DFT results

With PBEsol+DMFT, we obtain for the Ni6SiS2(100) surface (I4mm, No. 107) (3.5-Å-thick slab) a Sommerfeld coefficient γ of 42.318 mJ/(mol K²). Calculations on CuPt2ScO6 (P-1, No. 2) with PET-OMat, harmonic, on a structure that the potential relaxed and DFT didn't yield an ω_upper/ω_lower of the lowest phonon gap (MLIP, 1 if none) of 1, an E_ZP (ML potential) of 67.0 meV per atom and a vibrational entropy at 298 K from a machine-learning potential of 187 J/(mol K). With PBEsol+DMFT at 600 K with a fixed double counting, paramagnetic, we obtain for AlB2-type TiB2 an energy gap from paramagnetic DMFT of 0.0 eV, a correlation-induced mass enhancement calculated with DMFT of 1.11, a Sommerfeld coefficient γ per formula unit from DMFT of 1.1 mJ/(mol K²), a largest instantaneous local magnetic moment along one axis from DMFT of 1.56 Bohr magnetons and a largest PM-state long-lived site magnetic moment along one axis calculated with DMFT of 0.04 Bohr magnetons. When TiB2 (P6/mmm) is measured, the band gap is 0 eV (a metal, no gap) and the Sommerfeld coefficient is 1.401 mJ/(mol K²). With DFT (r2SCAN), we obtain for orthorhombic FeB4 an equilibrium volume at room temperature of 7.20 Å³/atom, a density at room temperature of 4.57 g/cm³, a bulk modulus K_0 in the static approximation of 273 GPa, a bulk modulus at 0 K of 263 GPa, a bulk modulus at room temperature of 261 GPa and an isobaric heat capacity at room temperature of 75.5 J/(mol K). As measured, it has a volume of 7.28 Å³/atom (diffraction) and a bulk modulus of 252 GPa (orthorhombic Pnnm, 300 K, single crystal X-ray diffraction in diamond anvil cell).